Reported measurements

NiBr2 (CdCl2 type, R-3m, hexagonal axes, Z = 3, 298 K) | experimental | unit cell volume 218 Å³
C5H6ON3Cl (Fdd2, Z = 16, 293 K, diffraction) | experimental | unit cell volume 2810 Å³
CoC4N20H12Cl2 (P4nc, Z = 2, 153 K, diffraction) | experimental | unit cell volume 798 Å³
TiO2 (rutile, P42/mnm, 6 atoms per cell) | experimental | unit cell volume 62 Å³
CuCrO2 (mcconnellite, R-3m, hexagonal axes, Z = 3) | experimental | unit cell volume 128 Å³
Th6Mn23 (Th6Mn23 type, Fm-3m, Z = 4) | experimental | unit cell volume 1960 Å³
Al2SiO5 (Pnma, Z = 4, diffraction) | experimental | unit cell volume 323 Å³
Nb3Cl5O2 (Pnnm, 40 atoms per cell, diffraction) | experimental | unit cell volume 782 Å³